Values from experiment

- C (diamond, Fd-3m, 8 atoms per cell, experimental reference value): volume of the unit cell (experimental) 45.5 Å³
- Ce2I6O19 (Pnma, 108 atoms per cell, 193 K, diffraction): volume of the unit cell (experimental) 1622 Å³
- C4H3O2 (P21/c, Z = 4, 173 K, diffraction): volume of the unit cell (experimental) 342.8 Å³
- CaFe3Si2HO9 (P21/c, Z = 4, 138 K, diffraction): volume of the unit cell (experimental) 666.8 Å³
- H3C4BrN2 (P21/c, 40 atoms per cell, 193 K, diffraction): volume of the unit cell (experimental) 504.3 Å³
- Mn2Sb2O7 (pyrochlore-related, P3121, 66 atoms per cell, neutron powder diffraction): volume of the unit cell (experimental) 779.3 Å³
- NiAl2O4 (spinel, Fd-3m, 56 atoms per cell, quenched from 1473 K, X-ray diffraction): volume of the unit cell (experimental) 521.8 Å³
- CuAl2 (θ, I4/mcm, Z = 4): volume of the unit cell (experimental) 179.5 Å³
- SnTe (rocksalt, Fm-3m, Z = 4): volume of the unit cell (experimental) 251.2 Å³
- H8PtC2N2Cl2 (P-1, 30 atoms per cell, 294 K, diffraction): volume of the unit cell (experimental) 316 Å³
- CaMgSiO4 (Pnma, 28 atoms per cell, diffraction): volume of the unit cell (experimental) 342.7 Å³
- BeTe (F-43m, Z = 4): volume of the unit cell (experimental) 177.7 Å³
- TlInS2 (α-NaFeO2 type, R-3m, hexagonal axes, Z = 3, normal conditions, quenched high-pressure phase): volume of the unit cell (experimental) 282.4 Å³
- CaZnGe2O6 (C2/c, Z = 4, 298 K, diffraction): volume of the unit cell (experimental) 480.6 Å³
- H6CN2O2 (Ibam, Z = 8, diffraction): volume of the unit cell (experimental) 691.9 Å³
- Cs5Sb8 (P21/c, 52 atoms per cell, diffraction): volume of the unit cell (experimental) 2247 Å³
- YbIr2 (Fd-3m, Z = 8, diffraction): volume of the unit cell (experimental) 418 Å³
- KNO3 (R3m, hexagonal axes, Z = 3, single crystal, 298 K, single-crystal X-ray diffraction): volume of the unit cell (experimental) 233 Å³
- H2C2O (P21, 20 atoms per cell, 226 K, diffraction): volume of the unit cell (experimental) 213.3 Å³
- Se (hexagonal, P3121, 3 atoms per cell, 298 K): volume of the unit cell (experimental) 81.85 Å³
- SiC4H8Br4 (P-421c, Z = 2, diffraction): volume of the unit cell (experimental) 522.9 Å³
- SeO2 (tetragonal, P42/mbc, 24 atoms per cell): volume of the unit cell (experimental) 352.4 Å³
- K3Bi (BiF3 type, Fm-3m, Z = 4, high-temperature phase, above 673 K): volume of the unit cell (experimental) 682.6 Å³
- H5C2N2O3 (P21/c, Z = 4, 80 K, diffraction): volume of the unit cell (experimental) 425.5 Å³
- GdB4 (tetragonal, UB4 type, P4/mbm, Z = 4, X-ray diffraction): volume of the unit cell (experimental) 205.3 Å³
- LiYbF4 (scheelite, I41/a, 24 atoms per cell, single crystal, X-ray diffraction): volume of the unit cell (experimental) 279 Å³
- PbO2 (P42/mnm, Z = 2, diffraction): volume of the unit cell (experimental) 83.21 Å³
- Pt3Ga (L1_2, Pm-3m, 4 atoms per cell): volume of the unit cell (experimental) 58.98 Å³
- NaSnPHO4F (Pnma, 36 atoms per cell, diffraction): volume of the unit cell (experimental) 472.5 Å³
- TbSi2Ru2 (I4/mmm, 10 atoms per cell, diffraction): volume of the unit cell (experimental) 165.3 Å³
- Mn4Ta2O9 (hexagonal, Mn4Nb2O9 type, P-3c1, Z = 2): volume of the unit cell (experimental) 353.6 Å³
- SiO2 (HP tridymite, P63/mmc, Z = 4, high-temperature phase, listed with 460 C): volume of the unit cell (experimental) 182.6 Å³